DFT results

[r2SCANh] monoclinic CsTaB2O6 (space group Cm): mean atomic volume = 14.6 A^3/atom [experiment: CsTaB2O6 (Pmn21): volume 14.41 Å³/atom (diffraction)]
[Boltzmann equation in PET-MAD, on a structure that the potential relaxed and DFT didn't] Y2Ge2O7 (space group Fd-3m), temperature: 300, grain: 20: relative coherence contribution to the lattice thermal conductivity at 300 K (BTE, machine-learned potential) = 8 %, four-phonon scattering fraction for heat-carrying phonons at 300 K (BTE, MLIP) = 5 %, κ-weighted median phonon MFP (MLIP, BTE, 300 K) = 49.7 nm, direction-averaged κ_L for 20 nm grains at 300 K from the phonon BTE with an MLIP = 3.37 W/m·K
[PBE] monoclinic barium monoferrite (space group C2): ρ = 4.55 g/cm^3, energy above the convex hull of competing phases = 6 meV per atom, energy of cohesion = 5.31 eV per atom [experiment: BaFe2O4 (hexagonal, P63/mmc): density 4.78 g/cm³ (298 K, X-ray)]
[PBEsol+DMFT at 600 K, paramagnetic] Mn2O3 (space group Ibca), double counting: following, kelvin: 600: DMFT band gap in the paramagnetic phase = 1.1 eV, largest screened local moment along one axis from paramagnetic DMFT = 3.9 μ_B, maximum root-mean-square z component of the instantaneous local moment in DMFT = 4.00 μ_B [experiment: Mn2O3 (ζ, perovskite, P-1): band gap 0.45 eV (direct)]
[r2SCAN+rVV10] α-ZrI2 (space group P21/m) (remark: or more): heaviest principal electron mass = 50 m_0
[PBE] orthorhombic CaPtGe (space group Pnma): ρ = 8.49 g/cm^3, energy above the convex hull of competing phases = -51 meV per atom, energy of cohesion = 4.63 eV per atom, Fermi-level density of states = 0.45 per eV per atom
[WC] Hf2ZrTiN4 (space group P4mm): DOS within ~0.2 eV of E_F = 0.359 states/eV per atom
[LDA] Y4P3S (space group Pm-3m): DOS within ~0.4 eV of E_F = 0.200 states/eV per atom, modulus of rigidity (Hill average) = 68.24 GPa, aggregate Young's modulus Y (VRH) = 167.4 GPa, highest zone-center phonon frequency of the computed cell = 305.2 cm⁻¹, energy of mixing ΔE_mix (reference states: YS and YP, both in space group Fm-3m) = -57.12 meV per atom, Voigt-Reuss-Hill Poisson ratio ν_VRH = 0.226
[LAK] B2 MgAg (space group Pm-3m): DOS within ~0.2 eV of E_F = 0.273 states/eV per atom, Fermi velocity averaged over the Fermi surface = 13.79 10⁵ m/s
[EAM (force field)] cubic magnesium plumbide (space group Fm-3m), biaxially strained by +1.5% in the (001) plane: lowest Γ-point phonon frequency excluding acoustic modes (imaginary reported as negative) = 151.9 cm⁻¹
[r2SCAN+rVV10] BeP2O6 (space group I-42m) (remark: without LO-TO splitting): ω_max(Γ) = 1329 cm⁻¹
[r2SCAN+U] monoclinic FeCrVO7 (space group Cc): largest local moment = 3.94 μ_B, saturation magnetisation μ_0M_s = 0.00 T, energy of the lowest non-ferromagnetic order relative to the ferromagnetic state = -4 meV per magnetic atom